Simulation summary

We ran r2SCAN on AgAl5Co2Ni2 (P2/m, #10) and found that its heat of formation is -0.5 eV/atom. When In2Pt3RhY2 (P3m1, #156) is calculated with r2SCAN, the absorption cross section per unit volume of a small sphere in water from 400 to 700 nm is 21 μm²/μm³ and the absorption cross section per unit volume of a small sphere in water from 700 to 1350 nm is 5.8 μm²/μm³. We ran r2SCAN on calcium tartrate (CaH4C4O6) (C222_1, #20) and found that its slope of E_g versus pressure is -8.4 meV/GPa, its theoretical dE_g/d ln V is 0.44 eV, its theoretical dE_g^dir/d ln V is 0.11 eV and its bulk modulus is 52.5 GPa. When the (001) facet of wollastonite (calcium metasilicate) (P-1, #2) (terminated by O over Ca and SiO) is calculated with r2SCAN, the displacement of surface oxygen atoms away from the middle of the slab is -0.15 Å. When AgO6TeTi (C2/c, #15) (at 300 K) is calculated with r2SCAN, the lattice thermal conductivity (k_L) is 6.6 W/mK, the monoisotopic lattice thermal conductivity is 6.6 W/mK, the phonon thermal conductivity for a grain size of 100 nm is 4.4 W/mK, the lattice component of thermal diffusivity is 2.6 mm²/s, the C_V is 2.49 MJ/(m³ K) and the anharmonic linewidth/frequency (heat-capacity-weighted, %) is 1.6. When MgCo6AsP3 (Amm2) is calculated with r2SCAN, the Co 3d partial density of states at the Fermi level per eV per Co atom is 0.56, the As 4s partial density of states at the Fermi level per eV per As atom is 0.029, the As 4p partial density of states at the Fermi level per eV per As atom is 0.21 and the P 3p partial density of states at the Fermi level per eV per P atom is 0.18. We ran PBEsol+DMFT at 600 K with a fixed double counting on Al3Ca2Mn (R-3m, #166) (double counting: fixed, bands: pbesol, kelvin: 600) and found that its proportion of states on the magnetic ions at the poorer edge of the DMFT band gap, defined as 0 if the gap is absent or set by a broad band is 0.00 % and its mean long-time local moment on manganese in dynamical mean-field theory is 3.34 μB. When Rh3W (P63/mmc) is measured, the volume is 14.00 Å³/atom (diffraction). We ran HSEsol on Rh3W (P6_3/mmc, #194) and found that its volume per atom is 14 Å3/atom. When Al2Ga3P2Sb3 (R3m, #160) (+1% biaxial strain in the (0001) plane) is calculated with PET-OMAD-S (machine-learned potential), the minimum optical phonon frequency ω_min at the Γ point (imaginary modes negative) is 34.18 1/cm. We ran r2SCAN on dilead oxycarbonate (Pb2O(CO3)) (P2_12_12_1, #19) and found that its mean net atomic charge of Pb from Bader analysis is 1.38 e, its mean net atomic charge of C from Bader analysis is 2.33 e and its mean net atomic charge of O from Bader analysis is -1.27 e. We ran SevenNet-l3i5 (machine-learned potential) on Zr8C2SO (C2/m) and found that its heat of formation is -1.0 eV/atom. When CaIrPtSi2 (I-4m2) is calculated with r2SCAN, the imaginary part of the dielectric constant due to interband transitions at 3 eV is 11 and the imaginary part of the dielectric constant due to interband transitions at 5 eV is 7.3.